* CaLaTl2 in Fm-3m: isotropic Eliashberg theory in PBEsol T_c (isotropic Migdal–Eliashberg) 2.0 K
* TiTaCu₂ intermetallic in #47, keeping the TiTaAl₂ lattice: PBEsol D(E) averaged from about 0.2 eV below to about 0.2 eV above E_F 1.097 states/eV per atom, average Fermi velocity 3.677 10⁵ m/s, direction-averaged Drude plasma frequency 5.731 eV, ρ × λ (directional average) 6.905 10⁻¹⁶ Ω m²
* FO₃V₂ in #63: r2SCAN+U average volume per atom 10.8 Å^3/atom
* titanium niobium oxide (TiNbO₄) in #44, (100) slab, slab thickness = 7.8 Å: r2SCAN (remark: doubtful: the average over energy may be far from the value at the Fermi level itself, and can even change the other way) D(E) averaged from about 0.2 eV below to about 0.2 eV above E_F 0.558 states/eV per atom
* Mg3Ru2Ge in Fd-3m: r2SCAN D_calc 5.75 g/cm3, energy of cohesion 3.79 eV atom⁻¹, DOS(E_F) 0.473 per eV per atom
* Ni7O8 in Fm-3m: HSE06 computed energy band gap 2.63 eV
* AcLiSb₂Se in #139: r2SCAN+rVV10 average volume per atom 26.6 Å^3/atom
* cesium chromium antimonide (CsCr₃Sb₅) in #38: r2SCAN average volume per atom 29.0 Å^3/atom
* barium strontium titanium oxide (BaSrTiO₄) in #107: r2SCAN+rVV10 E_f -3.37 eV atom⁻¹ [lab value: BaSrTiO4 (phase not stated): formation enthalpy -3.37 eV/atom]
* copper zinc titanium telluride (Cu₂ZnTiTe₄) in #31: HSE06 with spin-orbit coupling computed energy band gap 1.14 eV
* VW intermetallic in #221: PBE D(E) averaged from about 0.4 eV below to about 0.4 eV above E_F 0.764 states/eV per atom
* Y₃ScZn₄ intermetallic in #229: isotropic Eliashberg theory in PBEsol T_c (isotropic Migdal–Eliashberg) 3.1 K
* niobium vanadium oxide (NbVO₅) in #75: r2SCAN computed energy band gap 2.22 eV
* hcp Li in P63/mmc, +3% uniaxial strain along [0001], other dimensions held: PBEsol (remark: doubtful: the k-mesh, or the interpolation on it, may be too coarse) strain-induced change in total energy 1.798 meV per atom, σ_uniaxial (tensile > 0) 1.045 GPa
* hafnium zirconium oxide (HfZr₃O₈) in #111: PBE0@PBE computed minimum direct band gap 6.988 eV
* hexagonal gadolinium oxysulfide: r2SCAN largest local moment 6.86 μ_B, μ_0M 0.00 T, energy gain of the FM state over the most stable alternative spin configuration -6 meV per magnetic atom [lab value: ordered moment 6.78 μB (powder, for Gd, 1.8 K, magnetisation plateau above 12 T)]
* Br₂H₂NSe₃ in #2: r2SCAN+D4 D_calc 3.70 g/cm3, formation energy with respect to competing phases 164 meV per atom
* wurtzite cadmium telluride, under 6 GPa pressure: HSE06@PBE computed energy band gap 1.77 eV [lab value: CdTe (P63mc): band gap 1.47 eV (film, UV-Vis absorption)]
* NaScS2 in R-3m: HSE06 computed minimum direct energy gap 3.69 eV, D_calc 2.73 g/cm3, formation energy with respect to competing phases -160 meV per atom
* C₆Si₂TiW₃ in #157: MACE-MPA-0 (machine-learned potential) G_Hill 35.51 GPa, Hill-averaged Young's modulus 99.22 GPa, largest normal-mode wavenumber at the simulation cell's Brillouin-zone center 545.3 cm^-1, Poisson's ratio (Hill) 0.397, isotropic aggregate V_P 4.968 km/s, transverse sound velocity v_t of the polycrystalline aggregate 2.051 km/s
* aluminum niobium oxide (AlNbO₃) in #187: r2SCAN D_calc 5.50 g/cm3, energy of cohesion 6.66 eV atom⁻¹
* Mo₄SSe₃Te₄ in #156, +1.6% isotropic strain within the (0001) plane: LDA computed energy band gap 0.00 eV
* FFeI₆Na₄ in #216: r2SCAN+U largest local moment 3.94 μ_B, μ_0M 0.00 T, energy gain of the FM state over the most stable alternative spin configuration -10 meV per magnetic atom
* LuFe₂Co₃ intermetallic in #191: r2SCAN D_calc 9.30 g/cm3, formation energy with respect to competing phases 48 meV per atom, energy of cohesion 4.81 eV atom⁻¹, DOS(E_F) 0.48 per eV per atom
* Ca2YSbO6 in C2/m: r2SCANh computed energy band gap 5.56 eV
* Y₃Au₇In₂ intermetallic in #139: r2SCAN D_calc 12.57 g/cm3, energy of cohesion 4.17 eV atom⁻¹, DOS(E_F) 0.45 per eV per atom
* SbNbCl4I4 in Pmmm: MACE-MPA-0 (machine-learned potential) (remark: doubtful: it includes the strain energy of another functional's geometry) energy relative to the Imm2 ordering 47.52 meV per atom
* Cl₄FInZr in #12: r2SCAN optical permittivity ε_opt 3.84
* HfSnO4 in Cmmm: GW (G₀W₀@PBE) computed minimum direct band gap 4.051 eV
* CaF2 in Fm-3m, +0.5% uniaxial strain along [001]: HSE06@PBE computed energy band gap 9.46 eV [lab value: unstrained CaF2 (Fm-3m): band gap 12.0 eV (approximate value)]
* calcium iron arsenide (CaFeAs₂) in #2: r2SCAN largest local moment 2.92 μ_B, μ_0M 0.00 T, absolute spin polarisation at the Fermi level 0.0 %, energy gain of the FM state over the most stable alternative spin configuration -221 meV per magnetic atom
* W₂RhAl₅ intermetallic in #123: PBEsol average volume per atom 14.7 Å^3/atom